Comparing methods with experiment: formation energy

CsCl-type ScIr. Calculations give -1.234 eV/atom with PBE0, -1.222 eV/atom with HSE06 hybrid DFT and -1.007 eV/atom with GGA-PBEsol. In the lab it is -179.4 kJ/mol, or -0.9297 eV/atom (formation enthalpy, powder, direct synthesis calorimetry) and -180 kJ/mol, or -0.93 eV per atom (formation enthalpy, by direct synthesis calorimetry).

alpha-quartz-type AlPO4. Calculations give -2.86 eV/atom with r2SCAN meta-GGA, -2.727 eV/atom with GGA-PBEsol and -2.625 eV/atom with GGA-PBE. Experiment gives -1734 kJ/mol, or -2.995 eV/atom (formation enthalpy, 298.15 K, HF solution calorimetry of Juza et al.), -1692 kJ/mol, or -2.9227 eV/atom (formation enthalpy, berlinite, 298 K) and -1733 kJ/mol, or -2.9936 eV/atom (formation enthalpy, hexagonal, 298 K).

Na3As (P63cm). Calculations give -0.477 eV/atom with HSE06 hybrid DFT, -0.552 eV/atom with r2SCAN meta-GGA and -0.545 eV/atom with r²SCAN+rVV10. Experiment gives -200 kJ/mol, or -0.53 eV/atom (formation enthalpy, powder, experimental enthalpy quoted from thermochemical tables).

TiB (Pnma). Calculations give -0.92 eV/atom with HSE06 hybrid DFT, -0.893 eV/atom with r2SCAN meta-GGA and -0.842 eV/atom with GGA-PBE. Measurements give -160 kJ/mol, or -0.829 eV/atom (formation enthalpy, 298 K), -38.3 kcal/mol, or -0.83 eV/atom (formation enthalpy, 298 K, high-temperature equilibrium), -167.2 kJ/mol, or -0.8665 eV/atom (formation enthalpy, SHS calorimetry) and -160.25 kJ/mol, or -0.83042 eV/atom (formation enthalpy, single crystal, 298.15 K, reduced from 2340 K using estimated entropy and heat capacity; uncertainty 38 kJ/mol, Knudsen effusion mass spectrometry).

tetragonal SrWO4. Calculations give -3.001 eV/atom with DFT-LDA, -2.89 eV/atom with r2SCAN meta-GGA and -2.702 eV/atom with PBE0. In the lab it is -1621.3 kJ/mol, or -2.8006 eV/atom (formation enthalpy, 298 K).

SmN (Fm-3m). Calculations give -1.455 eV/atom with GGA-PBE, -1.732 eV/atom with r2SCAN meta-GGA and -1.823 eV/atom with r²SCAN+rVV10. Measurements give -330 kJ/mol, or -1.71 eV/atom (formation enthalpy, rock salt).

CaAg2 (Imma). Calculations give -0.307 eV/atom with MACE-MPA-0 (machine-learned potential), -0.279 eV/atom with GGA-PBEsol and -0.28 eV/atom with r2SCAN meta-GGA. Measurements give -72 kJ/mol, or -0.25 eV per atom (formation enthalpy, by solution calorimetry) and -72.31 kJ/mol, or -0.2498 eV/atom (formation enthalpy, KHg2 type, solution calorimetry).

BaCrO4 (Pnma). Calculations give -2.583 eV/atom with r2SCAN meta-GGA, -2.247 eV/atom with HSE06 hybrid DFT and -2.26 eV/atom with PBE0. In the lab it is -1428 kJ/mol, or -2.4667 eV/atom (formation enthalpy, 298 K).

VF3 (R-3c). Calculations give -3.283 eV/atom with r2SCAN meta-GGA, -2.868 eV/atom with GGA-PBEsol and -3.38 eV/atom with HSE06 hybrid DFT. In the lab it is -1297 kJ/mol, or -3.3606 eV/atom (formation enthalpy, 298.15 K), -1263 kJ/mol, or -3.272 eV/atom (formation enthalpy, quoted experimental enthalpy) and -319 kcal/mol, or -3.46 eV/atom (formation enthalpy, 298 K).

MgFe2O4 (Fd-3m). Calculations give -2.048 eV/atom with HSE06 hybrid DFT, -2.002 eV/atom with r2SCAN meta-GGA and -2.116 eV/atom with PBE+U. Measurements give -1427 kJ/mol, or -2.1135 eV/atom (formation enthalpy, magnesioferrite, 298.15 K) and -1438 kJ/mol, or -2.1292 eV/atom (formation enthalpy, 298 K).

SbOCl (P21/c). Calculations give -1.339 eV/atom with r²SCAN+rVV10 and -1.289 eV/atom with r2SCAN meta-GGA. In the lab it is -374 kJ/mol, or -1.292 eV per atom (formation enthalpy), -380 kJ/mol, or -1.31 eV/atom (formation enthalpy, monoclinic, 298 K) and -374 kJ/mol, or -1.29 eV/atom (formation enthalpy, 298.15 K).

antifluorite Rb2O. Calculations give -0.876 eV/atom with PBE0, -1.059 eV/atom with r2SCAN meta-GGA and -0.894 eV/atom with GGA-PBE. In the lab it is -339 kJ/mol, or -1.17 eV/atom (formation enthalpy, 298 K), -78.9 kcal/mol, or -1.14 eV/atom (formation enthalpy, marked doubtful in source), -339 kJ/mol, or -1.171 eV/atom (formation enthalpy, 298 K) and -82.9 kcal/mol, or -1.2 eV/atom (formation enthalpy, 298 K).